{"formula": "NdMg2Pt3Ga3", "sg": "Amm2", "xc": "r2SCAN", "average volume per atom [Å3/atom]": 18.3}
{"formula": "GaInBP3", "sg": "P3m1", "xc": "PBEsol", "average volume per atom [Å3/atom]": 18.8}
{"formula": "rutile GeO2", "xc": "r2SCAN", "average volume per atom [Å3/atom]": 9.4, "experimental value": "volume = 9.26 Å³/atom (diffraction)"}
{"formula": "rock-salt YAs", "sg": "Fm-3m", "xc": "PBE", "average volume per atom [Å3/atom]": 24.8, "experimental value": "volume = 24.21 Å³/atom (diffraction)"}